{"formula": "SrOF", "sg": "C2/m", "xc": "HSE06", "computed minimum direct energy gap [eV]": 5.796}
{"formula": "zircon-type BiVO4", "case": "+1.6% uniaxial strain along [100]", "xc": "PBE0", "computed minimum direct energy gap [eV]": 4.676, "strain energy per atom [meV per atom]": 1.712, "uniaxial stress (tension positive) [GPa]": 2.299}
{"formula": "B2NSb", "sg": "I-42d", "xc": "LAK", "computed minimum direct energy gap [eV]": 2.208}
{"formula": "La2CdZnP2O2", "sg": "P-4m2", "case": "on the lattice of La2CdZnAs2O2", "xc": "sX-LDA", "computed minimum direct energy gap [eV]": 1.577}
{"formula": "C7H6N2", "sg": "P21", "xc": "HSE06+D3", "computed minimum direct energy gap [eV]": 4.538}
{"formula": "NaLiMgS2", "sg": "P3m1", "xc": "ωB97X", "computed minimum direct energy gap [eV]": 8.862}
{"formula": "Al5BNP3As2", "sg": "Pm", "case": "+2% biaxial strain in the (100) plane, other dimensions held", "xc": "HSE06", "computed minimum direct energy gap [eV]": 0.730, "strain energy per atom [meV per atom]": 10.01, "average in-plane stress (σxx + σyy)/2 (tensile > 0) [GPa]": 4.396}
{"formula": "Ag6AsPS8", "sg": "Pm", "xc": "r2SCAN", "computed minimum direct energy gap [eV]": 1.053}
{"formula": "RuIn3", "sg": "P42/mnm", "xc": "PBEsol", "computed minimum direct energy gap [eV]": 0.585}
{"formula": "Cd3SiS2F6", "sg": "P-3m1", "case": "on the lattice of Hg3SiS2F6", "xc": "HSE06+D3", "computed minimum direct energy gap [eV]": 4.501}
{"formula": "wurtzite BP", "case": "-3.6% uniaxial strain along [0001]", "xc": "QSGW", "computed minimum direct energy gap [eV]": 3.748, "lab value": "BP (F-43m): smallest direct gap = 4.25 eV (film, photo- and electroreflectance)"}
{"formula": "Pb2AuI7(100) surface", "sg": "P-1", "case": "8.6 Å film", "xc": "HSE06", "computed minimum direct energy gap [eV]": 1.822}
{"formula": "Mg3ZnSTe3", "sg": "R3m", "xc": "evGW0@r2SCAN", "computed minimum direct energy gap [eV]": 3.107}
{"formula": "Hf2SnSe6", "sg": "C2/m", "case": "+5.4% shear strain between [010] and [100]", "xc": "HSE06", "computed minimum direct energy gap [eV]": 1.379}
{"formula": "MgCd3Sn2O8", "sg": "R-3m", "xc": "TASK", "computed minimum direct energy gap [eV]": 1.920}
{"formula": "BeCd2Te3", "sg": "Cmc21", "case": "on the lattice of BeHg2Te3", "xc": "TASK", "computed minimum direct energy gap [eV]": 2.657}
{"formula": "CsRbKBi", "sg": "F-43m", "xc": "LDA", "computed minimum direct energy gap [eV]": 0.320}
{"formula": "TeSe", "sg": "P1", "case": "+1% uniaxial strain along [100]", "xc": "PBEsol+D3(BJ)", "remark": "doubtful: the step to a band edge, which was taken from another method's bands, may not hold here", "computed minimum direct energy gap [eV]": 0.846, "lab value": "unstrained Se0.5Te0.5 (alloy, P3121): optical gap = 0.75 eV (approximate, nominal composition, optical absorption)"}
{"formula": "Ca2ZnSSe2", "sg": "Cmc21", "xc": "TPSS", "computed minimum direct energy gap [eV]": 2.623}
{"formula": "CaMgTi4O10", "sg": "Amm2", "case": "+1% uniaxial strain along [001], other dimensions held", "xc": "DD-r2SCANH", "computed minimum direct energy gap [eV]": 6.175}
{"formula": "InPS4", "sg": "I-4", "case": "+0.5% uniaxial strain along [001]", "xc": "DD-RSH-CAM", "computed minimum direct energy gap [eV]": 4.152, "lab value": "unstrained InPS4 (I-4): band gap = 3.44 eV"}
{"formula": "La2In2SeS5", "sg": "Cm", "xc": "HSE06+D3", "computed minimum direct energy gap [eV]": 1.274}
{"formula": "ordered Ga0.25Al0.75As", "sg": "P-4m2", "xc": "revTPSS", "computed minimum direct energy gap [eV]": 1.446, "lab value": "Ga0.25Al0.75As (alloy, F-43m): smallest direct gap = 2.42 eV (300 K, Schottky barrier photoresponse)"}
{"formula": "akimotoite (MgSiO3)", "xc": "HSE06", "computed minimum direct energy gap [eV]": 8.114, "lab value": "MgSiO3 (enstatite, Pbca): band gap = 8.8 eV (300 K, normal-incidence specular reflectance)"}